First-principles data

BaSe2 (C2/c)
functional: r2SCAN+SOC
remark: The undoped crystal's own electrons and holes change the coefficient by 10 μV/K or more up to 10¹⁹ per cm³ at 900 K, and the second set's often at heavier doping and lower temperature too. Those values, of which some even have their sign reversed, hang on the gap, and on giving electrons and holes the same relaxation time. r2SCAN usually makes a gap too narrow. HSE06 gives these bands a gap of 1.58 eV
ratio of electrical conductivity to relaxation time at 600 K without doping: 0.0018 ×10¹⁸ per Ω m s
ratio of electrical conductivity to relaxation time at 900 K without doping: 0.088 ×10¹⁸ per Ω m s

Ag2ScGaS4 (I-4)
functional: DFT (r2SCAN)
vibrational free energy at 50 K: 34 meV per atom
vibrational free energy at 100 K: 28 meV per atom
vibrational free energy at 200 K: 7 meV per atom
vibrational free energy at 298 K: -25 meV per atom
vibrational free energy at 600 K: -165 meV per atom
vibrational free energy at 1000 K: -408 meV per atom

Ruddlesden–Popper Sr3Fe2O5F2
functional: DFT (r2SCAN)
magnetic moment: 0.00 μB/atom

La4N2S (C2/m)
functional: DFT (r2SCAN)
S 3p PDOS per atom integrated over occupied states: 4.6
S 3p-band center vs. E_F (occupied states): -4.17 eV

Lu3IrO7 (P2_1/m)
functional: DFT (r2SCAN)
mean atoms-in-molecules (AIM) basin volume for Lu: 11.8 Å3
mean atoms-in-molecules (AIM) basin volume for Ir: 11.4 Å3
mean atoms-in-molecules (AIM) basin volume for O: 12.5 Å3

Rb2Zr3OF12 (R-3m), at 600 K
functional: DFT (r2SCAN)
median mean free path (MFP) of heat-conducting phonons: 5.0 nm
median group velocity v_g of the heat carriers: 2.2 km/s
median lifetime of the phonons responsible for heat conduction: 1.8 ps

CrReO4 (C2/m)
functional: r2SCAN+U
V/N: 10.3 Å3/atom
experiment: volume = 10.23 Å³/atom (diffraction)

TiNi5Sb (P4/mmm)
functional: DFT (r2SCAN)
average net Bader charge per Ti atom: 1.46 e
average net Bader charge per Ni atom: -0.32 e
average net Bader charge per Sb atom: 0.16 e

MgAu4 (Imma)
functional: DFT (r2SCAN)
unscreened Drude plasma energy: 6.83 eV
minimum Drude plasma frequency over polarization directions: 6.29 eV
−ε_1/ε_2 at 633 nm: 2.0
opaque-surface solar absorptance α_sol: 22 %
light transmittance τ_v of a 10 nm layer: 39 %
hyperbolic bandwidth: 0.00 eV

EuGe2-type CaSi2 (P-3m1)
functional: DFT (r2SCAN)
remark: metallic, and in good metals electrons carry most of the heat
B/G: 1.67
longitudinal sound velocity v_L: 6.86 km/s
speed of sound (transverse waves): 3.96 km/s
average sound speed v_avg: 4.40 km/s
Debye temperature θ_D: 471 K
minimum phonon thermal conductivity: 1.1 W/m-K

CdZnTe2 (Pmm2), -1% biaxial strain in the (001) plane
functional: PET-OMat-S (machine-learned potential)
softest optical mode frequency at q = 0 (negative if unstable): 28.56 1/cm

Rb2InCuCl6 (Fm-3m)
functional: hybrid DFT (HSE06)
calculated energy gap: 1.22 eV